SnLu₂S₄ in Fd3̄m by r²SCAN -> density 5.40 g/cm³, energy above competing phases 76 meV/atom, cohesive energy 5.12 eV/atom
Zr₂LiP₂N in P3̄m1 by r²SCAN -> density 4.54 g/cm³, energy above competing phases 279 meV/atom, cohesive energy 5.22 eV/atom, states at Fermi level 0.28 per eV per atom
Cr₂ThB₆ in Immm by r²SCAN -> net magnetic moment 0.0 μB/atom
TiSnF6 in R-3 by DD-RSH-CAM with spin-orbit coupling -> theoretical excess of the least direct gap over the band gap by DD-RSH-CAM 0.00 eV
cubic GaAs, -4.5% (111) biaxial strain by PET-OMat-S (machine-learned potential) -> volume 22 Å³/atom; vs measured: unstrained GaAs (F-43m): volume = 22.59 Å³/atom (diffraction)
rock-salt MgS in Fm-3m by GGA-PBE -> shear modulus (Hill average) 51.94 GPa, Young's modulus (Hill average) 126.3 GPa, elastic constant C11 139.4 GPa, elastic constant C12 41.42 GPa, elastic constant C44 54.00 GPa, highest zone-centre vibration of the computed cell 293.5 cm⁻¹
Pb₂STe in R3̄m by RPBE -> theoretical band gap 0.9 eV
TaBeEuO₅ in C2/c by r²SCAN -> volume 12 Å³/atom
Li₂GeO₃ in Cmc2₁ by r2SCAN0 -> net magnetic moment 0.0 μB/atom
NiCaAs in I4₁md by r²SCAN -> width of the hyperbolic range of photon energy 0.00 eV, chroma C* 14, lightness L* 77, redness a* 0.00, yellowness b* 14, least plasma energy over polarisations 3.77 eV
LiBaLuO3 in Cmcm, temperature: 300 by Boltzmann equation in PET-MAD, on a structure that the potential relaxed and DFT didn't -> mean lattice thermal conductivity at 300 K by the Boltzmann equation in a learned potential 4.42 W/(m K), lattice thermal conductivity in its best direction at 300 K by the Boltzmann equation in a learned potential 6.35 W/(m K), lattice thermal conductivity in its worst direction at 300 K by the Boltzmann equation in a learned potential 2.51 W/(m K), ratio of the best direction's lattice thermal conductivity to the worst's at 300 K by the Boltzmann equation in a learned potential 2.53, mean lattice thermal conductivity with one isotope of each element at 300 K by the Boltzmann equation in a learned potential 4.45 W/(m K), mean width of the phonons, as a share of their frequency, at 300 K by the Boltzmann equation in a learned potential 2.6 %
BeLiSi in P4/nmm by GGA-PBEsol -> formation energy 0.0 eV/atom
SnK₂Se₃ in Pnma by r2SCAN+rVV10 -> net magnetic moment 0.0 μB/atom
CrCoO₄ in Cmcm, start: r²SCAN by G₀W₀@r2SCAN -> band gap by G0W0 from r2SCAN 1.87 eV, least direct gap within one spin by G0W0 from r2SCAN 1.91 eV, splitting of the conduction edge between the spins by G0W0 from r2SCAN 0.00 eV, splitting of the valence edge between the spins by G0W0 from r2SCAN 0.00 eV
cubic BiK₃, in the unit cell of K₃Sb by HSE06@PBE -> theoretical band gap 1.0 eV
BeKB₃N₄ in Pmma, temperature: 300 by Boltzmann equation in r2SCAN -> mean lattice thermal conductivity at 300 K by the Boltzmann equation in r2SCAN 22.07 W/(m K), mean width of the phonons, as a share of their frequency, in r2SCAN at 300 K 4.0 %, share of the lattice thermal conductivity that is tunnelling between modes at 300 K by the Boltzmann equation in r2SCAN 1 %
LiTaSiO5 in Cc by GGA-PBE -> volume 12 Å³/atom; vs measured: LiTaSiO5 (P21/c): volume = 11.91 Å³/atom (diffraction)
LiMoAsO6 in R3 by HSE -> theoretical band gap 3.2 eV
Zr₅Sb₃I in P6₃/mcm by r2SCAN+rVV10 -> volume 23 Å³/atom
SnHfTh in P4/nmm by r²SCAN -> volume 27 Å³/atom
Al₄N₃As in R3m by GGA-PBEsol -> formation energy -1.0 eV/atom
cubic Na₂S, +3% (110) biaxial strain by PW91 -> energy relative to the unstrained cell 6.153 meV/atom, mean in-plane stress, positive in tension 1.583 GPa
ThAsS in P4/nmm by GGA-PBEsol -> logarithmic mean energy of the phonons that couple 13.8 meV, product of λ and the phonons' mean square energy 90 meV²
LiAsF₆ in R3̄ by GGA-PBE -> net magnetic moment 0.0 μB/atom